{"compound": "BaAl₂O₄", "space_group": "C2", "experimental value": "BaAl2O4 (P63): optical gap 6.5 eV (roughly, at 10 K, by ultraviolet excitation spectroscopy, on a powder)", "method": "DD-RSH-CAM", "theoretical band gap Eg [eV]": 7.79}
{"compound": "La₂NiCu₂", "space_group": "C2/m", "method": "r²SCAN", "bandwidth of hyperbolic dispersion [eV]": 0.00, "mean ε2 over 800–2500 nm (interband only, no Drude term)": 45}
{"compound": "Cu2TiS3", "space_group": "C2/m", "method": "r²SCAN", "electron effective mass along the b axis [m_0]": 0.80, "electron mass 13° off the [101] direction [m_0]": 1.2, "effective mass of electrons at an angle of 29° to the crystallographic c axis [m_0]": 8.3}
{"compound": "Sr₂CaAlO₄F", "space_group": "Fmmm", "method": "DD-RSH-CAM with spin-orbit coupling", "theoretical band gap Eg [eV]": 7.88}
{"compound": "Rh₃AgZn₄", "space_group": "P4/mmm", "method": "r²SCAN", "reflectance at a wavelength of 450 nm [%]": 51, "reflectance at a wavelength of 550 nm [%]": 56, "reflectance at a wavelength of 633 nm [%]": 58, "reflectance at a wavelength of 650 nm [%]": 59}
{"compound": "Cu₂ZnO₃", "space_group": "Pmmn", "method": "r²SCAN+U", "volume per atom [Å³/atom]": 10.2}
{"compound": "AcH₃F₆", "space_group": "R3m", "method": "r²SCAN", "me* [m_0]": 0.61}
{"compound": "MgPt2Si2", "space_group": "C2/m", "method": "r²SCAN", "magnetic moment per atom [Bohr magnetons per atom]": 0.00}
{"compound": "Cs₂SiO₂(OH)₂", "space_group": "P1̄", "method": "r²SCAN shifted to the HSE06 gap", "n (λ = 589 nm, E at 45° to a)": 1.60, "n(589 nm) at 38° from the b axis": 1.61, "refractive index at 589 nm at 34° to the c axis": 1.64}
{"compound": "ZrTe₃", "space_group": "P4/mmm", "experimental value": "ZrTe3 (P21/m): volume 28.95 Å³/atom (293 K, diffraction)", "method": "revTPSS", "volume per atom [Å³/atom]": 28.1}
{"compound": "Bi₃O₂F₅", "space_group": "Pnma", "method": "r²SCAN", "mean Bader atomic volume of bismuth [Å3]": 17.4, "mean Bader atomic volume of oxygen [Å3]": 12.3, "mean Bader atomic volume of fluorine [Å3]": 14.1}
{"compound": "DyFeGe₂O₇", "space_group": "C2/m", "method": "HSE", "remark": "4f levels left out", "theoretical min. direct gap [eV]": 4.19}
{"compound": "EuBi₂O₄I", "space_group": "P4/mmm", "method": "r²SCAN", "magnetic moment per atom [Bohr magnetons per atom]": 0.00}
{"compound": "RaMn(PO4)2", "space_group": "C2/m", "method": "r²SCAN+U", "valence-band separation Ev1 − Ev2 within the VBM spin channel [eV]": 0.02}
{"compound": "K₃VS₄", "space_group": "Pnma", "system": "at 300 K", "method": "r²SCAN+rVV10", "phononic part of the thermal conductivity for heat flow along the crystallographic a axis [W/m·K]": 0.51, "phonon thermal conductivity along b [W/m·K]": 0.50, "κL along c [W/m·K]": 0.41}
{"compound": "Hf₄BN₂", "space_group": "Cmcm", "method": "DFT-LDA", "DOS within ~0.4 eV of EF [states/eV per atom]": 0.394}
{"compound": "AcZnSnH", "space_group": "P3m1", "method": "r²SCAN", "actinium 6d occupation number per atom": 2.2, "Ac 6d-band center vs. VBM (occupied states) [eV]": -3.16, "actinium 5f occupation number per atom": 0.5, "Ac 5f-band center vs. VBM (occupied states) [eV]": -3.00, "zinc 3d occupation number per atom": 9.9, "Zn 3d-band center vs. VBM (occupied states) [eV]": -7.76}
{"compound": "HoYCu₂O₄", "space_group": "P3̄m1", "method": "r²SCAN shifted to the HSE06 gap", "refractive index perpendicular to the c axis at 589 nm": 2.20, "c-axis refractive index at 589 nm": 2.02}
{"compound": "HfFeAs", "space_group": "Pnma", "method": "r²SCAN", "arsenic 4p occupation number per atom": 3.8, "EF-referenced center of mass of the occupied As 4p partial DOS [eV]": -5.18}
{"compound": "Hf₂Ta₂CN₃", "space_group": "Cmmm", "method": "MACE-MPA-0 (machine-learned potential)", "lowest optical-branch frequency at the BZ center (negative for an imaginary mode) [cm-1]": 55.68}
{"compound": "CuMnSnSe4", "space_group": "Imma", "method": "r²SCAN", "shear modulus [GPa]": 25.2, "elastic modulus (E) [GPa]": 67.1, "Poisson's ratio": 0.33, "density [g/cm^3]": 5.83, "K [GPa]": 67.1, "universal elastic anisotropy (AU)": 1.3}
{"compound": "MnCo₂PdNi₄", "space_group": "P4̄m2", "method": "GGA-PBEsol", "unit cell dimension a [angstrom]": 3.542, "lattice parameter c [angstrom]": 7.121, "density [g/cm^3]": 9.554, "average nearest-neighbor distance [angstrom]": 2.485, "mean separation ⟨d⟩ between palladium and its 12 closest neighbors [angstrom]": 2.529}
{"compound": "Rb₂PaBr₂Cl₄", "space_group": "I4/mmm", "method": "r²SCAN+rVV10", "E_f [eV/atom]": -2.20}
{"compound": "Hg₂SnSiAs₄(110)", "space_group": "I4̄", "method": "r²SCAN", "surface energy [J m⁻²]": 0.50}
{"compound": "Sr₃CaAu₂Zn₆", "space_group": "Pm", "method": "PET-OMat-S (machine-learned potential)", "volume per atom [Å³/atom]": 24.7}
{"compound": "VSiP", "space_group": "C2/m", "method": "r²SCAN", "unscreened Drude plasma frequency ħω_p [eV]": 2.44, "lowest of the three principal unscreened plasma energies [eV]": 2.27, "solar energy absorption of an opaque layer [%]": 47, "fraction of daylight transmitted by a 10-nm-thick film [%]": 16, "bandwidth of hyperbolic dispersion [eV]": 0.00, "mean ε2 over 800–2500 nm (interband only, no Drude term)": 14}
{"compound": "Ba2DySbO6", "space_group": "Fm-3m", "system": "Dy on Ba's site", "method": "DD-RSH-CAM", "remark": "4f levels left out", "(+/-) level relative to the valence band maximum [eV]": 5.27, "(+/-) level's depth below the conduction band minimum [eV]": 1.80, "(-/3-) level relative to the valence band maximum [eV]": 5.57, "(-/3-) level's depth below the conduction band minimum [eV]": 1.50}
{"compound": "CsLiGa₂I₈", "space_group": "R3̄", "method": "r²SCAN+rVV10", "mean Bader atomic volume of cesium [Å3]": 41.5, "mean Bader atomic volume of lithium [Å3]": 4.3, "mean Bader atomic volume of gallium [Å3]": 15.4, "mean Bader atomic volume of iodine [Å3]": 48.7}
{"compound": "C₃H₃IN₂O₃", "space_group": "P2₁/m", "system": "at 4.5 GPa", "method": "rVV10", "volume per atom [Å³/atom]": 10.5}
{"compound": "KLiNd₂Mo₄O₁₆", "space_group": "C2/c", "method": "r²SCAN", "density [g/cm^3]": 4.85}
{"compound": "WMoS4", "space_group": "P-3m1", "system": "holes", "method": "r²SCAN + SOC", "remark": "The undoped crystal's own electrons and holes change the coefficient by 10 μV/K or more up to 10¹⁸ per cm³ at 900 K, and the second set's often at heavier doping and lower temperature too. Those values hang on the gap, and on giving electrons and holes the same relaxation time. r2SCAN usually makes a gap too narrow. HSE06 gives these bands a gap of 1.33 eV", "Seebeck coefficient at 900 K and a carrier concentration of 1e+18 cm⁻³ [μV K⁻¹]": 409, "Seebeck coefficient at 900 K and a carrier concentration of 1e+19 cm⁻³ [μV K⁻¹]": 392, "Seebeck coefficient at 900 K and a carrier concentration of 1e+20 cm⁻³ [μV K⁻¹]": 208, "Seebeck coefficient at 900 K and a carrier concentration of 1e+21 cm⁻³ [μV K⁻¹]": 84}
{"compound": "CsMg₄As₃", "space_group": "P4/mmm", "system": "neutral As-site vacancy (V_As) (8-fold site), 32-atom cell, from the pure elements", "method": "SevenNet-l3i5 (machine-learned potential)", "defect formation energy [eV]": 2.71}